Computed values

| formula | space group | system | method | remark | result | observed |
|---|---|---|---|---|---|---|
| BaPd2Ga | Pmmn | - | G0W0@r2SCAN | - | excited-electron lifetime at 2 eV from one-shot GW 6.0 fs; G0W0 electron inelastic mean free path at 2 eV 2.9 nm; G0W0 electron inelastic mean free path at 5 eV 0.8 nm; G0W0 hole lifetime at 2 eV 12.5 fs; hole λ_inel (2 eV, G₀W₀) 1.8 nm | - |
| bixbyite Y2O3 | - | Hf-Zr pair (Hf_{Y}–Zr_{Y}) | HSE | shallow levels aren't counted | max. stable charge state 2 e; min. stable charge state -1 e | - |
| ordered Hf0.75Zr0.25O2 | P-1 | - | r²SCAN | - | square root of the per-axis mean-square displacement (MSD) of Hf at 0 K 0.026 Å; square root of the per-axis mean-square displacement (MSD) of Zr at 0 K 0.031 Å; square root of the per-axis mean-square displacement (MSD) of O at 0 K 0.052 Å | - |
| Fe2Ni3 | Fdd2 | - | r2SCAN+SOC | - | magnetization due to electron spin 1.71 T | Fe0.4Ni0.6 (alloy, Fm-3m): saturation moment per atom 1.5 μB (magnetisation) |
| Ge(100) (Fd-3m) covered by SmSF(001) (P4/nmm) | - | - | r2SCAN+rVV10 | - | shortest nearest-neighbor distance across the interface 2.54 Å; interface dipole -0.217 eV | - |
| Rb2S3 | Cmc21 | - | r2SCAN+rVV10 | - | electron band mass 0.63 mₑ | - |
| InGaP2(100) (P-4m2) [zincblende (110)] covered by CoGe2(110) (Cmce) | - | - | r2SCAN+rVV10 | - | shortest nearest-neighbor distance across the interface 2.18 Å | - |
| (100) PH4Br surface | P4/nmm | - | r2SCAN+rVV10 | - | surface IP 6.03 eV | - |
| RbK2BAs2 | C2/c | - | r2SCAN+rVV10 | - | calculated direct band gap 2.14 eV | - |
| Ru7Ga3 | C2/m | - | r2SCAN+rVV10 | - | enthalpy of formation -0.02 eV per atom | - |
| ZnMnP2O7 | P-1 | - | r2SCAN+U | - | bulk modulus 130 GPa | - |
| LaMg2NbN4 | Pmn21 | Ca-for-La substitution | r2SCAN with HSE06 band edges | further charges may be stable | no. of unpaired electrons for defect charge 0 1; no. of unpaired electrons for defect charge -1 0.00 | - |
| Y3Ag4InS8 | R-3m | - | r2SCAN+rVV10 | - | average phonon frequency 152 cm^-1; θD (from mean phonon frequency) 292 K; widest gap in the phonon density of states 0 cm^-1; phonon zero-point energy EZP 28.3 meV per atom; isochoric specific heat capacity (298 K) 0.352 J/g·K | - |
| D019 Mg3Sn | - | - | r²SCAN | - | density of states at the Fermi level with spin-orbit coupling 0.45 per eV per atom | - |
| Ca4LaY3Ir4Zn4 | C2 | - | r2SCAN+SOC | - | calculated energy gap 0.00 eV | - |
| Sr2CuZn | R3m | on the lattice of Sr2PtZn | HSE | - | near-Fermi-level density of states (DOS, window half-width ≈ 0.2 eV) 0.579 states/eV per atom; average Fermi velocity 6.003 10⁵ m/s | - |